First-principles data

Q: What does DFT-HSE06 give for ordered CdAs0.5P0.5 in #14?
A: The volume per atom is 22.8 Å³ per atom.

Q: What does DFT-r2SCAN give for Zr3Te in #123?
A: The volume per atom is 22.5 Å³ per atom.

Q: What does DFT-r2SCAN give for Ti5MnRh6 in P2/m?
A: The volume per atom is 14.6 Å³ per atom.

Q: What does DFT-r2SCAN give for Hf4N3 in #160?
A: The volume per atom is 13.2 Å³ per atom.

Task: estimate the DFT-r2SCAN result for B2NP in #115 (uniaxial strain ε = -2% along [001]).
Answer: volume per atom 8.6 Å³ per atom

Q: What does DFT-r2SCAN give for Y5Nb2O12 in #12?
A: The volume per atom is 13.4 Å³ per atom.

Q: What does CHGNet 0.3.0 (machine-learned potential) give for Cd3PBrI2 in #6 (uniaxial strain ε = +1.5% along [010])?
A: The volume per atom is 37.5 Å³ per atom.

Q: What does r2SCAN+rVV10 give for Nd4AsTe3 in #65?
A: The volume per atom is 30.7 Å³ per atom.

Q: What does DFT-r2SCAN give for ZrCoPdIn in #216?
A: The volume per atom is 16.9 Å³ per atom.

Q: What does DFT-r2SCAN give for V4C2As in #62?
A: The volume per atom is 11.2 Å³ per atom.

Task: estimate the DFT-r2SCAN result for Ti2SiN4 in R-3.
Answer: volume per atom 12.6 Å³ per atom

Task: estimate the rVV10 result for C2F6S in #11 (at p = 3 GPa).
Answer: volume per atom 11.7 Å³ per atom

Q: What does DFT-PBEsol give for In3BN2P2 in P3m1 (-1.2% biaxial strain in the (0001) plane)?
A: The volume per atom is 16.5 Å³ per atom.

Q: What does DFT-r2SCAN give for Zn2Pd3PtSi4 in #5?
A: The volume per atom is 16.0 Å³ per atom.

Task: estimate the DFT-r2SCAN result for Sc6PSe2S3 in C2/m.
Answer: volume per atom 18.8 Å³ per atom

Task: estimate the DFT-HSE06 result for CuSbTeSe in #36.
Answer: volume per atom 28.5 Å³ per atom

Task: estimate the DFT (LDA) result for Mo2N in R-3m (at 8 GPa).
Answer: volume per atom 11.3 Å³ per atom
As measured, Mo2N (I41/amd) at ambient pressure has a volume of 11.76 Å³/atom (diffraction).

Q: What does r2SCAN+rVV10 give for C18H34N4O6 in #2?
A: The volume per atom is 7.9 Å³ per atom.

Task: estimate the DFT-r2SCAN result for CaCu8In3 in #160.
Answer: volume per atom 15.1 Å³ per atom

Q: What does HSE06+D3 give for C18H10Cl2Bi2 in #14?
A: The volume per atom is 14.0 Å³ per atom.

Q: What does AM05 give for MoNbCu3Al3 in P4mm?
A: The volume per atom is 14.1 Å³ per atom.

Q: What does DFT-r2SCAN give for Ba2P6O17 in #14?
A: The volume per atom is 18.2 Å³ per atom.

Task: estimate the DFT-r2SCAN result for BaFeGe2 in C2/m.
Answer: volume per atom 23.2 Å³ per atom

Task: estimate the SevenNet-0+D3(BJ) (machine-learned potential) result for Sr2CaNAs in #74.
Answer: volume per atom 24.2 Å³ per atom

Q: What does r2SCAN+rVV10 give for Ca2PbSnTe4 in P4/mmm?
A: The volume per atom is 32.6 Å³ per atom.

Q: What does DFT-PBEsol give for LuLaO2 in R-3m?
A: The volume per atom is 14.5 Å³ per atom.

Task: estimate the DFT-r2SCAN result for Na6CaCl8 in #225.
Answer: volume per atom 23.9 Å³ per atom

Q: What does DFT-HSE06 give for RbKPdBr4 in #47 (at p = 1.5 GPa)?
A: The volume per atom is 33.3 Å³ per atom.

Task: estimate the DFT-r2SCAN result for Na5AcO4 in #12.
Answer: volume per atom 14.7 Å³ per atom

Task: estimate the DFT-r2SCAN result for Sr2LaSbO6 in Pn-3.
Answer: volume per atom 15.3 Å³ per atom

Task: estimate the r2SCAN+rVV10 result for NaAgCdCl4 in #74.
Answer: volume per atom 24.6 Å³ per atom

Q: What does r2SCAN+rVV10 give for CsMnP in P4/nmm?
A: The volume per atom is 26.3 Å³ per atom.
Experiment gives CsMnP (P4/nmm) a volume of 26.67 Å³/atom (diffraction).